Crystal; Symmetry; Case; Theory; Remark; Result; lab value
α-nickel(II) sulfide; #194; -; HSE06+D3; D3 may have made this false; calculated band gap 2.1 eV; band gap = 0.15 eV (hexagonal NiAs-type, low-temperature phase, single crystal, optical reflectivity)
intermetallic FeRh2Ir; #119; -; r2SCAN meta-GGA; -; "states at the Fermi level per eV per atom of its element (Fe 3d) 0.54; states at the Fermi level per eV per atom of its element (Rh 4d) 0.66; states at the Fermi level per eV per atom of its element (Ir 5d) 0.72"; -
LiGe2N3; #36; 600 K; r2SCAN meta-GGA; -; "lattice thermal conductivity (a) 18 W/(m K); lattice thermal conductivity (b) 23 W/(m K); lattice thermal conductivity (c) 27 W/(m K)"; -
NaZrO(PO4); C2/c; -; r2SCAN meta-GGA; -; "energy above hull 17 meV/atom; cohesive energy 5.98 eV/atom; density 3.65 g/cm³"; -